DFT results

tetragonal BaYMn2O5 (#129) by r²SCAN+U (remark: without LO-TO splitting) -> top optical phonon 562 cm-1
orthorhombic NaPbCl3 (#63) by r²SCAN+rVV10 -> mean Bader basin volume (Na) 10.1 Å³, mean Bader basin volume (Pb) 23.7 Å³, mean Bader basin volume (Cl) 33.1 Å³
trigonal Bi4MgTe7 (#164) by r²SCAN+rVV10 -> energy of formation -0.39 eV/atom
hexagonal Rb2GdF6 (#189) by r2SCAN -> field gradient Vzz (Rb) 5.83 ×10²¹ V/m², field gradient's asymmetry (Rb) 0.00, quadrupole coupling size (Rb) 18.8 MHz, highest NQR line (Rb) 9.41 MHz, field gradient Vzz (Gd) -3.31 ×10²¹ V/m², field gradient's asymmetry (Gd) 0.00
orthorhombic Ti6CrCo5 (#65) by r2SCAN -> energy of formation -0.32 eV/atom
tetragonal Ba2Zn3AlGe4 (#115) by r2SCAN -> quadrupole coupling size (Al) 3.54 MHz, highest NQR line (Al) 1.06 MHz
AlB2-type TiB2 (P6/mmm) by revTPSS -> isotropic shear modulus 275 GPa, isotropic Young's modulus 614 GPa, isotropic Poisson's ratio 0.116, elastic constant C11 681 GPa, elastic constant C12 66.8 GPa, elastic constant C13 113 GPa; vs measured: shear modulus 241 GPa (ceramic, ultrasonic velocity), Young's modulus 510 GPa (fiber), Poisson's ratio 0.11 (298 K), C11 690 GPa (single crystal), C12 48 GPa (single crystal, dynamic resonance), C13 98.4 GPa (single crystal, 300 K, rectangular parallelepiped resonance)
Fm-3m ZrN(100) on P-3m1 SnSe2(0001) by r²SCAN+rVV10 with HSE06 band edges (remark: this method failed a lab check: a barrier's change between two metals on one substrate) -> electron barrier 0.13 eV, hole barrier 1.14 eV
Heusler HoAu2In by r2SCAN -> electrons per atom (filled shells, Ho 5d) 2.3, band centre from the Fermi level (filled shells, Ho 5d) -3.06 eV, electrons per atom (filled shells, Au 5d) 9.6, band centre from the Fermi level (filled shells, Au 5d) -4.91 eV, electrons per atom (filled shells, In 5s) 1.2, band centre from the Fermi level (filled shells, In 5s) -6.00 eV
Al3Sc6InGa2N12 (P-1) by rev-vdW-DF2 (remark: doubtful: the cell isn't fully relaxed) -> energy of formation -1.39 eV/atom
orthorhombic HfSi2GeO8 (#35), at 1.5 GPa by PET-OMAD-S (machine-learned potential) -> volume 9.3 Å³/atom
non-crystalline Ga2O3-SnO2 (36.1 mol% SnO2, balance Ga2O3) by r²SCAN with HSE06's shift (remark: a learned potential made the glass) -> refractive index at 633 nm 1.939
monoclinic TiVB2 (#11), SL with (m, n) = (4, 4) by SCAN+rVV10 -> density of states within about 0.4 eV of the Fermi level 0.431 states/eV per atom
orthorhombic LaPd2Te2 (#62) by r2SCAN -> net moment 0.00 μB/atom
Ca2Sb2O7 (Fd-3m) by r²SCAN + spin-orbit coupling (remark: The undoped crystal's own electrons and holes change the coefficient by 10 μV/K or more up to 10¹⁹ per cm³ at 600 K and up to 10²⁰ at 900 K, and the second set's often at heavier doping and lower temperature too. Those values, of which some even have their sign reversed, hang on the gap, and on giving electrons and holes the same relaxation time. r2SCAN usually makes a gap too narrow. HSE06 gives these bands a gap of 1.44 eV) -> undoped conductivity over relaxation time (600 K) 0.051 ×10¹⁸ per Ω m s, undoped conductivity over relaxation time (900 K) 0.54 ×10¹⁸ per Ω m s
Tl2AgICl4 (P2/m) by HSE06 -> computed band gap 2.43 eV
orthorhombic NiScAlS4 (#62) by r²SCAN+rVV10 -> density 3.22 g/cm³, energy above competing phases 17 meV/atom, cohesive energy 4.97 eV/atom
orthorhombic Ca2RuPtSn4 (#38) by r2SCAN -> field gradient Vzz (Ru) -3.55 ×10²¹ V/m², quadrupole coupling size (Ru) 39.5 MHz, highest NQR line (Ru) 11.3 MHz
trigonal CsSnSbF6 (#143) by r2SCAN -> energy above hull 29 meV/atom, cohesive energy 3.93 eV/atom, density 4.37 g/cm³, formation energy with spin-orbit coupling -2.611 eV/atom
TaO (Fm-3m) by MACE-MPA-0 (machine-learned potential) -> energy of formation -1.31 eV/atom
non-crystalline Hf18.18La18.18O63.64, O-site C by HSE06 (remark: this method failed its lab check; a learned potential made the glass) -> standard deviation over sites of the transition level above valence band (+1/-2) 0.33 eV
monoclinic Na2Mn(CO3)(SO4) (#11) by r²SCAN+U -> Curie Weiss temperature -9.8 K
tetragonal MnPt4Pd3 (#139) by MACE-MPA-0 (machine-learned potential) -> volume 15.3 Å³/atom
BaSi6N8 (Imm2) by r2SCAN (remark: signs depend on the cell's orientation) -> piezoelectric strain coefficient (d15) -1.4 pC/N, piezoelectric strain coefficient (d24) 4.0 pC/N, piezoelectric strain coefficient (d31) -2.3 pC/N, piezoelectric strain coefficient (d32) 1.6 pC/N, piezoelectric strain coefficient (d33) -1.4 pC/N
tetragonal InAlP2 (#115), Ar interstitial defect by r²SCAN, against HSE06's band edges -> defect's donor level, below the conduction-band bottom 1.83 eV, defect's deepest level, from the nearer band edge 0.44 eV
Co3GaAl2 (P4/mmm) by r2SCAN -> mean on site force constant (Co) 183 N/m, mean on site force constant (Ga) 175 N/m, mean on site force constant (Al) 178 N/m
trigonal MgMnTeO6 (#149) by r²SCAN+U and HSE06 -> static permittivity 11.1
orthorhombic NiAu5 (#38) by r2SCAN -> volume 16.6 Å³/atom
rhombohedral SnTa3(PO4)6 (#146) by r2SCAN -> volume 14.2 Å³/atom
monoclinic SrInF5 (#15), n-type carriers by r²SCAN + spin-orbit coupling -> Seebeck coefficient at 300 K (doping 1e+18 per cm³) -434 μV/K, Seebeck coefficient at 300 K (doping 1e+19 per cm³) -241 μV/K, Seebeck coefficient at 300 K (doping 1e+20 per cm³) -84 μV/K
zinc-blende CdS (F-43m), Cd vacancy by r²SCAN with HSE06 band edges (remark: further charges may be stable) -> emission width at 300 K (electron capture at charge -1) 0.40 eV
tetragonal La2Ru2GeSi (#99), at 2 GPa by PBEsol -> computed band gap 0.00 eV